Computed values

Within r2SCAN+rVV10, La6As3TeS2 (C2/m) is found to have a states at the Fermi level per eV per atom of its element (La 5d) of 0.58, a states at the Fermi level per eV per atom of its element (La 4f) of 0.10, a states at the Fermi level per eV per atom of its element (As 4s) of 0.001, a states at the Fermi level per eV per atom of its element (As 4p) of 0.071, a states at the Fermi level per eV per atom of its element (Te 5s) of 0.002 and a states at the Fermi level per eV per atom of its element (Te 5p) of 0.070. γ-orthorhombic B was studied in r²SCAN, where its thermal expansion at 300 K (a) equals 3.0 ppm/K, its thermal expansion at 300 K (b) equals 3.1 ppm/K and its thermal expansion at 300 K (c) equals 7.6 ppm/K. In the lab, B (R-3m) shows a linear thermal expansion coefficient of 6.4 10⁻⁶/K (in the basal plane, 298 to 1280 K, synchrotron X-ray powder diffraction) and a linear thermal expansion coefficient of 5.4 10⁻⁶/K (along c, 298 to 1280 K, synchrotron X-ray powder diffraction).